| Formula | Symmetry | System | Theory | Remark | Total magnetic moment per atom [Bohr magnetons per atom] | expt. |
|---|---|---|---|---|---|---|
| Cs$_2$F$_{10}$ORu$_2$ | P2/c | - | DFT (r2SCAN) | - | 0.00 | - |
| Co$_2$FeNi$_2$ | R3m | ε$_{biax}$ = +0.75% in the (0001) plane | HSEsol | doubtful: the cells may be in different spin or electronic states, so their differences needn't come from the stated change | 1.71 | - |
| Cl$_4$CsNiRb | P2$_1$/m | - | r²SCAN+U+rVV10 | - | 0.00 | - |
| Bi$_2$MgO$_5$ | Pbca | - | hybrid DFT (HSE06) | - | 0.00 | - |
| Co6NiPt | P4/mmm | 2 + 2 superlattice | DFT (r2SCAN) | - | 1.56 | - |
| Ba$_2$MnO$_6$Rh | Fm$\bar{3}$m | - | r²SCAN+U | - | 0.58 | - |
| MnPt7Si2 | I4/mmm | - | DFT-PBEsol | - | 0.42 | - |
| Fe$_{10}$Mo$_2$Y | Immm | - | DFT (r2SCAN) | - | 1.78 | Fe10Mo2Y (alloy, I4/mmm): saturation moment per atom = 0.9692 μB (5 K, magnetometry) |
| Br$_6$PuTl$_2$ | P$\bar{3}$1m | - | r²SCAN+rVV10 | - | 0.00 | - |
| SiMnSe4 | C2/m | -0.5% biaxial strain in the (100) plane | HSE12s | - | 0.50 | - |
| Cu$_2$O$_4$Sc | I4$_1$/a | - | DFT (r2SCAN) | - | 0.00 | - |
| B$_6$Co$_{20}$W$_3$ | Fm$\bar{3}$m | - | DFT (r2SCAN) | - | 0.70 | - |